Nb3AsP2 (space group C2); PET-OMAD-S (machine-learned potential); shear modulus (Hill average): 86.99 GPa; Young's modulus (Hill average): 222.9 GPa; Poisson's ratio (Hill average): 0.281; longitudinal speed of sound in a polycrystal: 6.327 km/s; transverse speed of sound in a polycrystal: 3.491 km/s; elastic Debye temperature: 458.6 K
diamond (carbon); GFN1-xTB (tight binding); shear modulus (Hill average): 508.3 GPa; Young's modulus (Hill average): 1156 GPa; elastic constant C11: 1068 GPa; elastic constant C12: 261.2 GPa; elastic constant C44: 593.3 GPa; Poisson's ratio (Hill average): 0.137; vs experiment: shear modulus 535.7 GPa (diamond, 298 K, isotropic average), Young's modulus 1000 GPa (diamond, 298 K), C11 1079.2 GPa (diamond, single crystal, 13C isotope (99.2%)), C12 125 GPa (cubic, single crystal), C44 578 GPa (single crystal, 300 K), Poisson's ratio 0.07 (diamond, indenter)
B2NAs (space group P-4m2), +2% biaxial strain in the (100) plane; PBEsol; shear modulus (Hill average): 158.9 GPa; Young's modulus (Hill average): 368.1 GPa; energy relative to the unstrained cell: 11.65 meV/atom; mean in-plane stress, positive in tension: 9.711 GPa; Poisson's ratio (Hill average): 0.158; longitudinal speed of sound in a polycrystal: 9.136 km/s
ScIn2AlN4 (space group Cmmm); PBEsol; shear modulus (Hill average): 117.0 GPa; Young's modulus (Hill average): 294.4 GPa; Poisson's ratio (Hill average): 0.258; longitudinal speed of sound in a polycrystal: 7.380 km/s; transverse speed of sound in a polycrystal: 4.214 km/s
Au3In2GaSb2 (space group Pmm2); PET-OMAD-S (machine-learned potential); shear modulus (Hill average): 13.75 GPa; Young's modulus (Hill average): 38.66 GPa; highest zone-centre vibration of the computed cell: 199.0 cm⁻¹; energy of mixing from Au3In3Sb2 and Au3Ga3Sb2 in the Pmm2 structure: 5.582 meV/atom; Poisson's ratio (Hill average): 0.406; longitudinal speed of sound in a polycrystal: 2.957 km/s
CoAl (cobalt aluminide) (space group R-3m); PET-OMAD-S (machine-learned potential); shear modulus (Hill average): 114.3 GPa; Young's modulus (Hill average): 283.0 GPa; elastic constant C11: 287.0 GPa; elastic constant C12: 126.5 GPa; elastic constant C44: 144.9 GPa; Poisson's ratio (Hill average): 0.238; vs experiment: CoAl (B2, Pm-3m): Young's modulus 294 GPa
Si2GeSn (space group P-4m2); PBEsol; shear modulus (Hill average): 45.46 GPa; Young's modulus (Hill average): 112.0 GPa; elastic constant C11: 135.9 GPa; elastic constant C12: 23.98 GPa; elastic constant C13: 47.38 GPa; elastic constant C33: 115.7 GPa
Au (space group Fm-3m); PET-OMAD-S (machine-learned potential); shear modulus (Hill average): 17.57 GPa; Young's modulus (Hill average): 50.86 GPa; elastic constant C11: 176.6 GPa; elastic constant C12: 152.9 GPa; elastic constant C44: 22.93 GPa; highest zone-centre vibration of the computed cell: 145.1 cm⁻¹; vs experiment: shear modulus 28.5 GPa (polycrystal, hard drawn), Young's modulus 78 GPa (293 K), C11 186 GPa (fcc, single crystal, 298 K), C12 163 GPa (fcc, 298 K), C44 42 GPa (fcc, 298 K)
CaB6 (space group Pm-3m); PET-OMAD-S (machine-learned potential); shear modulus (Hill average): 73.48 GPa; Young's modulus (Hill average): 188.0 GPa; elastic constant C11: 404.0 GPa; elastic constant C12: 10.96 GPa; elastic constant C44: 32.54 GPa; Poisson's ratio (Hill average): 0.279; vs experiment: Young's modulus 451.11 GPa (293 K)
NaYS2 (sodium yttrium sulfide) (space group R-3m), at 1 GPa; PBEsol; shear modulus (Hill average): 33.97 GPa; Young's modulus (Hill average): 84.08 GPa; elastic constant C11: 117.9 GPa; elastic constant C12: 32.06 GPa; elastic constant C13: 29.71 GPa
zinc-blende BeSe (space group F-43m); PBEsol; shear modulus (Hill average): 53.60 GPa; Young's modulus (Hill average): 131.3 GPa; elastic constant C11: 130.7 GPa; elastic constant C12: 53.74 GPa; elastic constant C44: 66.93 GPa; Poisson's ratio (Hill average): 0.224
LiLuO2 (space group I4_1/amd); PBEsol; shear modulus (Hill average): 63.80 GPa; Young's modulus (Hill average): 160.3 GPa; elastic constant C11: 271.4 GPa; elastic constant C12: 125.1 GPa; elastic constant C13: 78.03 GPa